{"formula": "CdSc2Zr", "sg": "P4/mmm", "case": "+2.25% biaxial strain in the (001) plane, other dimensions held", "xc": "r2SCAN meta-GGA", "density of states N(E) averaged over approximately EF ± 0.2 eV [states/eV per atom]": 0.953, "mean magnitude of the group velocity on the Fermi surface [10⁵ m/s]": 2.434, "E(ε) − E(0) [meV per atom]": 9.903, "average in-plane normal stress (+ tensile, − compressive) [GPa]": 3.264}
{"formula": "L10 TaIr", "case": "under uniaxial strain of +0.5% in the [100] direction", "xc": "LAK", "density of states N(E) averaged over approximately EF ± 0.2 eV [states/eV per atom]": 0.720, "mean magnitude of the group velocity on the Fermi surface [10⁵ m/s]": 6.286, "E(ε) − E(0) [meV per atom]": 0.450, "uniaxial stress (+ tensile, − compressive) [GPa]": 1.735}
{"formula": "Pd3In2Sn3", "sg": "R-3m", "xc": "MS0", "density of states N(E) averaged over approximately EF ± 0.2 eV [states/eV per atom]": 0.345}
{"formula": "MnCo2Sn", "sg": "Fm-3m", "case": "+1% uniaxial strain along [110]", "xc": "HSE06 hybrid DFT", "density of states N(E) averaged over approximately EF ± 0.2 eV [states/eV per atom]": 0.573, "spin polarisation near the Fermi level [%]": -51.04, "largest atomic spin magnetic moment [μB]": 3.808, "experiment": "unstrained MnCo2Sn (L2_1, Fm-3m): ordered moment = 3.6 μB (for Mn)"}
{"formula": "HfAg5", "sg": "P4/mmm, No. 123", "case": "(001) in-plane biaxial strain of +2%, no out-of-plane cell relaxation", "xc": "r2SCAN+SOC", "density of states N(E) averaged over approximately EF ± 0.2 eV [states/eV per atom]": 0.566, "E(ε) − E(0) [meV per atom]": 9.392, "average in-plane normal stress (+ tensile, − compressive) [GPa]": 3.853}
{"formula": "CaPtP (11-20)", "sg": "P-6m2, No. 187", "case": "4.0 Å slab", "xc": "vdW-DF", "density of states N(E) averaged over approximately EF ± 0.2 eV [states/eV per atom]": 0.761}
{"formula": "V2SiGe", "sg": "Fm-3m, No. 225", "case": "pressure: 12 GPa", "xc": "GGA-PBEsol", "density of states N(E) averaged over approximately EF ± 0.2 eV [states/eV per atom]": 1.037, "mean magnitude of the group velocity on the Fermi surface [10⁵ m/s]": 3.279}
{"formula": "CuRh3", "sg": "I4/mmm", "case": "on the lattice of IrRh3", "xc": "DFT-LDA", "density of states N(E) averaged over approximately EF ± 0.2 eV [states/eV per atom]": 1.211, "mean magnitude of the group velocity on the Fermi surface [10⁵ m/s]": 3.072}
{"formula": "Sc4AlInSi4", "sg": "P4/m, No. 83", "case": "+4.5% [110]/[001] shear strain", "xc": "DFT-LDA", "density of states N(E) averaged over approximately EF ± 0.2 eV [states/eV per atom]": 0.377}
{"formula": "AuSnBi (110)", "sg": "F-43m, No. 216", "case": "12.1 Å slab", "xc": "GGA-PBEsol", "remark": "doubtful", "density of states N(E) averaged over approximately EF ± 0.2 eV [states/eV per atom]": 0.434}
{"formula": "Ta3Mo4", "sg": "R-3m", "xc": "r2SCAN meta-GGA", "density of states N(E) averaged over approximately EF ± 0.2 eV [states/eV per atom]": 0.460}
{"formula": "WIr", "case": "film, in (110) orientation,, ~8 Å thick ({100} of the parent cubic lattice)", "xc": "DFT-LDA", "density of states N(E) averaged over approximately EF ± 0.2 eV [states/eV per atom]": 0.935}
{"formula": "Pd8Te", "sg": "I4/mmm, No. 139", "case": "under uniaxial strain of +2% in the [001] direction", "xc": "r2SCAN meta-GGA", "density of states N(E) averaged over approximately EF ± 0.2 eV [states/eV per atom]": 0.959, "E(ε) − E(0) [meV per atom]": 1.105, "uniaxial stress (+ tensile, − compressive) [GPa]": 1.363}
{"formula": "Pt2CuAl", "sg": "Pmmm, No. 47", "xc": "WC", "density of states N(E) averaged over approximately EF ± 0.2 eV [states/eV per atom]": 0.235, "mean magnitude of the group velocity on the Fermi surface [10⁵ m/s]": 8.459}
{"formula": "Ga3Al2N3As2", "sg": "R3m, No. 160", "xc": "r2SCAN meta-GGA", "density of states N(E) averaged over approximately EF ± 0.2 eV [states/eV per atom]": 0.100}
{"formula": "Ca3Cu2O5", "sg": "Immm, No. 71", "case": "(010) in-plane biaxial strain of +1%, no out-of-plane cell relaxation", "xc": "GGA-PBEsol", "density of states N(E) averaged over approximately EF ± 0.2 eV [states/eV per atom]": 0.237, "E(ε) − E(0) [meV per atom]": 1.709, "average in-plane normal stress (+ tensile, − compressive) [GPa]": 2.663}
{"formula": "Rh6ZnPt", "sg": "Cmmm, No. 65", "xc": "GGA-PBEsol", "density of states N(E) averaged over approximately EF ± 0.2 eV [states/eV per atom]": 1.061, "G_Hill [GPa]": 135.6, "Young's modulus (Voigt–Reuss–Hill average) [GPa]": 348.6, "Poisson's ratio from the Hill-averaged bulk and shear moduli": 0.285, "speed of sound (longitudinal, polycrystalline) [km s⁻¹]": 5.812, "transverse acoustic velocity vT in polycrystalline form [km s⁻¹]": 3.187}
{"formula": "YbAu2Si2", "sg": "I4/mmm", "case": "(100) surface, 4.3 Å film", "xc": "r2SCAN meta-GGA", "remark": "doubtful", "density of states N(E) averaged over approximately EF ± 0.2 eV [states/eV per atom]": 1.342}
{"formula": "HfTaSe4", "sg": "P-3m1, No. 164", "case": "lattice parameters set to TaPtSe4 values", "xc": "r2SCAN+D3(BJ)", "density of states N(E) averaged over approximately EF ± 0.2 eV [states/eV per atom]": 0.395}
{"formula": "TaNb4Mo", "sg": "Cmmm, No. 65", "xc": "DFT-LDA", "density of states N(E) averaged over approximately EF ± 0.2 eV [states/eV per atom]": 1.222}
{"formula": "L12 trinickel silicide", "case": "-2% isotropic strain within the (110) plane", "xc": "MS-PBEl", "density of states N(E) averaged over approximately EF ± 0.2 eV [states/eV per atom]": 0.533, "mean magnitude of the group velocity on the Fermi surface [10⁵ m/s]": 1.684, "E(ε) − E(0) [meV per atom]": 12.13, "average in-plane normal stress (+ tensile, − compressive) [GPa]": -9.538}
{"formula": "YAl2Ge2", "sg": "P-3m1, No. 164", "xc": "GGA-PBEsol", "density of states N(E) averaged over approximately EF ± 0.2 eV [states/eV per atom]": 0.310}
{"formula": "Fe3Al", "sg": "Fm-3m", "xc": "GGA-PBEsol", "density of states N(E) averaged over approximately EF ± 0.2 eV [states/eV per atom]": 0.895, "mean magnitude of the group velocity on the Fermi surface [10⁵ m/s]": 2.378, "spin polarisation near the Fermi level [%]": -31.61, "largest atomic spin magnetic moment [μB]": 2.351, "experiment": "ordered moment = 1.5 μB (for Fe)"}
{"formula": "Ba2YO4", "sg": "I4/mmm, No. 139", "case": "lattice parameters set to Ba2InO4 values", "xc": "r2SCAN meta-GGA", "density of states N(E) averaged over approximately EF ± 0.2 eV [states/eV per atom]": 1.026}
{"formula": "RuCo4NiAl2", "sg": "R-3m, No. 166", "xc": "r2SCAN meta-GGA", "density of states N(E) averaged over approximately EF ± 0.2 eV [states/eV per atom]": 0.269, "largest atomic spin magnetic moment [μB]": 1.591}
{"formula": "NiCu6", "sg": "C2/m, No. 12", "case": "under uniaxial strain of +1.5% in the [010] direction", "xc": "GGA-PBEsol", "density of states N(E) averaged over approximately EF ± 0.2 eV [states/eV per atom]": 0.429, "E(ε) − E(0) [meV per atom]": 1.125, "uniaxial stress (+ tensile, − compressive) [GPa]": 2.041}
{"formula": "NbPb2S5Se", "sg": "P3m1", "xc": "DFT-LDA", "density of states N(E) averaged over approximately EF ± 0.2 eV [states/eV per atom]": 0.359}
{"formula": "rock-salt cerium monoantimonide (001)", "case": "6.3 Å slab", "xc": "r2SCAN meta-GGA", "density of states N(E) averaged over approximately EF ± 0.2 eV [states/eV per atom]": 1.072, "spin polarisation near the Fermi level [%]": 95.51, "largest atomic spin magnetic moment [μB]": 0.977}
{"formula": "CoPtGe4", "sg": "R-3m", "case": "(11-20) surface, 4.1 Å film", "xc": "BEEF-vdW", "density of states N(E) averaged over approximately EF ± 0.2 eV [states/eV per atom]": 0.547}
{"formula": "CrFeH", "sg": "Pmma", "case": "+1.5% biaxial strain in the (100) plane, other dimensions held", "xc": "r2SCAN meta-GGA", "density of states N(E) averaged over approximately EF ± 0.2 eV [states/eV per atom]": 0.753, "average in-plane normal stress (+ tensile, − compressive) [GPa]": 9.706}
{"formula": "body-centered cubic palladium", "xc": "MGGAC", "density of states N(E) averaged over approximately EF ± 0.2 eV [states/eV per atom]": 1.223, "mean magnitude of the group velocity on the Fermi surface [10⁵ m/s]": 4.884}
{"formula": "YCo2P2", "sg": "I4/mmm", "case": "-0.8% biaxial strain in the (100) plane", "xc": "GGA-PBEsol", "density of states N(E) averaged over approximately EF ± 0.2 eV [states/eV per atom]": 0.478, "spin polarisation near the Fermi level [%]": 0.26, "largest atomic spin magnetic moment [μB]": 0.584, "E(ε) − E(0) [meV per atom]": 1.906, "average in-plane normal stress (+ tensile, − compressive) [GPa]": -2.917}